Calculations on ZrAg2Cd (Fm-3m) with DFT-PBEsol yield a DOS near EF (about ±0.2 eV) of 0.377 states/eV per atom, an average band velocity magnitude at EF of 5.533 10⁵ m/s, an arithmetic mean of the Voigt and Reuss shear moduli of 36.79 GPa, a Young's modulus (Voigt–Reuss–Hill average) of 100.1 GPa, an elastic stiffness constant C11 of 135.2 GPa and an elastic stiffness constant C12 of 111.5 GPa. With DFT-r2SCAN, we obtain for AlB2-type TaB2 (No. 191) (-3% biaxial strain in the (11-20) plane) a DOS near EF (about ±0.2 eV) of 0.292 states/eV per atom, an average band velocity magnitude at EF of 9.501 10⁵ m/s, a free-carrier plasma energy averaged over all directions of 9.452 eV, a ρ × λ (directional average) of 5.804 10⁻¹⁶ Ω m², a strain energy per atom of 36.10 meV atom⁻¹ and a mean in-plane stress (negative in compression) of -22.23 GPa. Calculations on rocksalt TiN (No. 225) (-0.75% biaxial strain in the (001) plane) with DFT (LDA) yield a DOS near EF (about ±0.2 eV) of 0.400 states/eV per atom and an average band velocity magnitude at EF of 7.331 10⁵ m/s. Calculations on PtCu2 (No. 227) (on the lattice of MgCu2) with DFT-PBEsol yield a DOS near EF (about ±0.2 eV) of 0.372 states/eV per atom. With DFT-PBEsol, we obtain for TiVC2 (No. 123) a DOS near EF (about ±0.2 eV) of 0.408 states/eV per atom, an average band velocity magnitude at EF of 4.461 10⁵ m/s, an arithmetic mean of the Voigt and Reuss shear moduli of 217.4 GPa, a Young's modulus (Voigt–Reuss–Hill average) of 524.0 GPa, an elastic stiffness constant C11 of 570.4 GPa and an elastic stiffness constant C12 of 191.7 GPa. Calculations on Ta (No. 229) with DFT-PBEsol yield a DOS near EF (about ±0.2 eV) of 1.304 states/eV per atom, an average band velocity magnitude at EF of 6.151 10⁵ m/s, a free-carrier plasma energy averaged over all directions of 9.098 eV and a ρ × λ (directional average) of 4.129 10⁻¹⁶ Ω m². As measured, it has a plasma energy of 7.2 eV (295 K, Drude fit). Calculations on WGeC2 (No. 156) with RPBE yield a DOS near EF (about ±0.2 eV) of 0.230 states/eV per atom and an average band velocity magnitude at EF of 5.271 10⁵ m/s. With DFT-PBEsol, we obtain for Nb (Im-3m) (at 2 GPa) a DOS near EF (about ±0.2 eV) of 1.504 states/eV per atom and an average band velocity magnitude at EF of 5.691 10⁵ m/s. With LAK, we obtain for Ti4CN3 (Pm-3m) a DOS near EF (about ±0.2 eV) of 0.376 states/eV per atom. With DFT (LDA), we obtain for a 2D slab of 3R-TaS2 (No. 160) (2 layers) a DOS near EF (about ±0.2 eV) of 0.743 states/eV per atom. Calculations on VNb2CN2 (No. 139) (on the lattice of ZrNb2CN2) with r²SCAN+D3(BJ)+SOC yield a DOS near EF (about ±0.2 eV) of 0.551 states/eV per atom. Calculations on Pt (No. 225) (-2.4% uniaxial strain along [110], other dimensions held) with DFT-PBEsol yield a DOS near EF (about ±0.2 eV) of 1.701 states/eV per atom, an average band velocity magnitude at EF of 4.525 10⁵ m/s, a free-carrier plasma energy averaged over all directions of 9.137 eV, a ρ × λ (directional average) of 3.427 10⁻¹⁶ Ω m², a strain energy per atom of 11.17 meV atom⁻¹ and a σ (uniaxial, tension positive) of -10.83 GPa. In experiments on unstrained Pt (Fm-3m), the plasma energy is 5.1 eV. With DFT-r2SCAN, we obtain for NbCo2Al (No. 123) a DOS near EF (about ±0.2 eV) of 0.650 states/eV per atom and an average band velocity magnitude at EF of 4.268 10⁵ m/s. Calculations on Nb2MoRu (No. 123) with DFT (LDA) yield a DOS near EF (about ±0.2 eV) of 0.465 states/eV per atom and an average band velocity magnitude at EF of 4.117 10⁵ m/s. Calculations on Nb2CN (Pmc21) (at 4.5 GPa) with DFT-r2SCAN yield a DOS near EF (about ±0.2 eV) of 0.568 states/eV per atom. With WC, we obtain for ZrNb2CN2 (No. 139) a DOS near EF (about ±0.2 eV) of 0.392 states/eV per atom.